First-principles data

optB88-vdW run on FeGe2 (iron digermanide) in No. 140 finished: energy of formation = -0.02 eV per atom
r2SCAN meta-GGA run on Pt3Ta2S8 in No. 55, (100) surface, terminated by S over Pt, S, S, Ta and S, from the bulk band edges finished: surface ionization energy = 5.58 eV
r2SCAN meta-GGA run on Zr2NiAu3Al2 in P3m1 finished: interband ε2 (0.5 eV) = 43, interband ε2 (0.75 eV) = 22, interband ε2 (1 eV) = 23, interband ε2 (1.25 eV) = 20, interband ε2 (1.5 eV) = 17, interband ε2 (2 eV) = 18
r2SCAN meta-GGA run on Ag5InSn in C2/c finished: states at the Fermi level per eV per atom of its element (Ag 4d) = 0.047, states at the Fermi level per eV per atom of its element (In 5s) = 0.094, states at the Fermi level per eV per atom of its element (In 5p) = 0.46, states at the Fermi level per eV per atom of its element (Sn 5s) = 0.059, states at the Fermi level per eV per atom of its element (Sn 5p) = 0.54
HSE06 hybrid DFT run on ordered Cd0.8Zn0.2Te in No. 82 finished: energy of formation = -0.59 eV per atom
r2SCAN meta-GGA run on Fe2C2N3H3F5 in No. 15 finished: highest phonon frequency = 3324 cm-1, mean phonon frequency = 723 cm-1, Debye temperature of the mean phonon frequency = 1387 K, widest phonon gap = 1723 cm-1, zero point energy = 134.5 meV/atom, isochoric specific heat at 298 K = 0.804 J/(g K)
r2SCAN+U+rVV10 run on NiSbO2Cl in P21/m finished: net moment = 0.00 μB per atom
r2SCAN meta-GGA run on CdIn4Sn4 in Cm finished: volume = 26.5 Å³ per atom
HSE06 hybrid DFT run on Ba2Ru3O10 in P-1, neutral H interstitial, 30-atom cell, from the pure elements (remark: doubtful: it includes the strain energy of another functional's geometry) finished: defect formation energy = -2.18 eV
r2SCAN meta-GGA run on Au2AgCa2 in No. 71 finished: field gradient Vzz (Ca) = -1.20 ×10²¹ V/m², field gradient's asymmetry (Ca) = 0.69, quadrupole coupling size (Ca) = 1.19 MHz, highest NQR line (Ca) = 0.241 MHz, field gradient Vzz (Ag) = 12.4 ×10²¹ V/m², field gradient's asymmetry (Ag) = 0.31
r2SCAN+rVV10 run on In3CdK3Br8 in No. 166 finished: energy above hull = 59 meV/atom, cohesive energy = 2.84 eV/atom, density = 3.66 g/cm³
r2SCAN+rVV10 with HSE06 band edges run on 1L-BiOBr supported on RuAl(110) (remark: this method failed a lab check: a barrier's change between two contacts, against spectra) finished: hole barrier = 3.52 eV
r2SCAN+rVV10 run on BaCu2GeSe4 in P3121 finished: calculated band gap = 0.86 eV [expt.: band gap = 1.88 eV (powder)]
r2SCAN+U run on GaFeMn2O6 in No. 1 finished: mean on site force constant (Mn) = 304 N/m, mean on site force constant (Fe) = 227 N/m, mean on site force constant (Ga) = 246 N/m, mean on site force constant (O) = 198 N/m
HSE06 + SOC run on CdSiAsP in No. 9, electrons as charge carriers finished: Seebeck coefficient at 900 K (doping 1e+18 per cm³) = -563 μV/K, Seebeck coefficient at 900 K (doping 1e+19 per cm³) = -369 μV/K, Seebeck coefficient at 900 K (doping 1e+20 per cm³) = -212 μV/K, Seebeck coefficient at 900 K (doping 1e+21 per cm³) = -111 μV/K
r2SCAN+rVV10 with HSE06 band edges run on chalcopyrite zinc tin antimonide, native antimony interstitial, under the most favorable growth conditions for the defect (remark: further charges may be stable) finished: formation energy with Fermi level at valence band top (charge 0) = 2.54 eV, formation energy with Fermi level at valence band top (charge -1) = 3.00 eV, formation energy with Fermi level at valence band top (charge -2) = 3.68 eV, formation energy with Fermi level at valence band top (charge -3) = 4.40 eV
r2SCAN with hybrid band edges run on amorphous Sc0.7Ti0.3O1.65 on 4H-SiC (remark: a learned potential made the glass; this method failed a lab check: barrier for electrons) finished: electron barrier = -0.026 eV
DD-RSH-CAM run on YAG garnet, molybdenum-for-yttrium substitution finished: transition level above valence band (+3/+2) = 1.27 eV, transition level below conduction band (+3/+2) = 6.87 eV, transition level above valence band (+2/+1) = 2.75 eV, transition level below conduction band (+2/+1) = 5.40 eV, transition level above valence band (+1/0) = 5.05 eV, transition level below conduction band (+1/0) = 3.09 eV
r2SCAN meta-GGA run on Zn4Pt3 in No. 166 finished: permittivity at 633 nm (ε1) = -8.3, permittivity at 633 nm (ε2) = 15
r2SCAN+U and PBEsol+U run on Ba3SrMo2O9 in P-3m1 (remark: has imaginary modes) finished: electronic permittivity = 5.85, refractive index = 2.42, birefringence = 0.074, reflectance below the gap = 0.172, electronic polarisability = 33.8 Å³ per formula unit, highest polar longitudinal frequency = 785 cm-1
r2SCAN meta-GGA run on Al3Na4Ge in No. 25 finished: calculated band gap = 0.00 eV
r2SCAN meta-GGA run on Mn3ZnC in Pm-3m finished: permittivity at 633 nm (ε1) = 5.2, permittivity at 633 nm (ε2) = 16
r2SCAN+rVV10 run on a-ZnO–SnO2–ZrO2–In2O3 (43.1 mol% ZnO, 31.8 mol% SnO2, 22.6 mol% ZrO2, 2.6 mol% In2O3) (remark: a learned potential made the glass) finished: electronic dielectric constant = 4.36, static dielectric constant = 17.3
MACE-MPA-0 (machine-learned potential) run on PbCoRuO6 in No. 149, at 6 gigapascals finished: volume = 11.7 Å³ per atom